DFT-PBEsol predicts that Na3Pd in I4/mmm has a volume of 22.6 Å³/atom.
DFT-r2SCAN gives NaCl-type ThGe a volume of 28.3 Å³/atom. Experimentally, ThGe (Fm-3m) has a volume of 27.45 Å³/atom (diffraction).
DFT-r2SCAN predicts that V2CS2 in P-3m1 has a volume of 14.1 Å³/atom.
DFT-r2SCAN gives ScRhPdSn in F-43m a volume of 16.9 Å³/atom.
DFT-r2SCAN predicts that Ta2Nb3Ru2 in C2/m has a volume of 16.6 Å³/atom.
DFT-PBEsol predicts that MoPt2 in Immm ((100) in-plane biaxial strain of -0.8%) has a volume of 14.7 Å³/atom. In experiments on unstrained MoPt2 (Immm), the volume is 15.06 Å³/atom (diffraction).
revPBE+D3 predicts that Cu12Sb4S13 in I-43m has a volume of 17.9 Å³/atom. When it is measured, the volume is 19.00 Å³/atom (295 K, diffraction).
DFT-r2SCAN gives Ce5ThS6 in C2/m a volume of 24.1 Å³/atom.
DFT-HSE06 gives Sc2RuNi in P4/mmm a volume of 16.0 Å³/atom.
DFT-PBEsol predicts that CaMnSbH in P4/nmm (remark: not the ground state) has a volume of 16.6 Å³/atom.
DFT-r2SCAN gives Ba3Mg2Sn9 in Immm a volume of 31.4 Å³/atom.
MACE-MPA-0 (machine-learned potential) gives HgCuSTe in R3m a volume of 26.1 Å³/atom.
DFT-HSE06 gives HgB2SnO6 in R-3 a volume of 11.1 Å³/atom.
r2SCAN+rVV10 gives Sn3Br4I2 in P-3m1 ((0001) in-plane biaxial strain of -2%) a volume of 35.6 Å³/atom.
r2SCAN+rVV10 predicts that Hf2PNSe in P-3m1 has a volume of 18.9 Å³/atom.
PET-MAD-S 1.6 (machine-learned potential) predicts that CsHgTlCl6 in P312 (uniaxial strain ε = +2% along [11-20]) has a volume of 35.5 Å³/atom.
DFT-r2SCAN gives AuCu3-type UGe3 a volume of 19.0 Å³/atom. In the lab, it shows a volume of 18.60 Å³/atom (diffraction).
DFT-r2SCAN gives V2Ni4Pt3 in C2/m a volume of 12.6 Å³/atom.
rVV10 gives C11H17NO3 in P1 (uniaxial strain ε = +1.5% along [001]) a volume of 8.3 Å³/atom. In the lab, unstrained C11H17NO3 (P1) shows a volume of 8.79 Å³/atom (150 K, diffraction).
DFT-r2SCAN predicts that Hf2Ni9Zn in P4/mmm has a volume of 12.1 Å³/atom.
PET-OMat-S (machine-learned potential) predicts that BaEu4Sc in P4/mmm has a volume of 42.2 Å³/atom.
vdW-DF2 predicts that Ti2FeRuAl4 in P-4m2 has a volume of 14.6 Å³/atom.
DFT-r2SCAN gives Y4CuZn2Al in R-3m a volume of 22.4 Å³/atom.
rev-vdW-DF2 gives NbSe2 in P63/mmc (+1.5% uniaxial strain along [1-100]) a volume of 21.6 Å³/atom. When unstrained NbSe2 (P-6m2) is measured, the volume is 22.24 Å³/atom (diffraction).
DFT-PBEsol predicts that TaTiCo5Ru in Pmm2 has a volume of 11.9 Å³/atom.
r2SCAN+rVV10 gives C22H18N4O6 in P-1 a volume of 9.2 Å³/atom.
r2SCAN+U predicts that Cr3Ti(PO4)6 in P1 has a volume of 12.5 Å³/atom.
DFT-PBEsol gives LuFe2O4 in R-3m a volume of 12.0 Å³/atom. Experiment gives it a volume of 12.34 Å³/atom (diffraction).
DFT-r2SCAN gives Ni4AlSi in Pmc21 a volume of 10.9 Å³/atom.
DFT-PBEsol predicts that Rh4Pt6NiRu in P-1 has a volume of 14.0 Å³/atom.
DFT-HSE06 gives In8Ga3AlAs12 in I-4 a volume of 26.5 Å³/atom.
DFT-r2SCAN gives CaAs2O6 in P-31m a volume of 11.5 Å³/atom.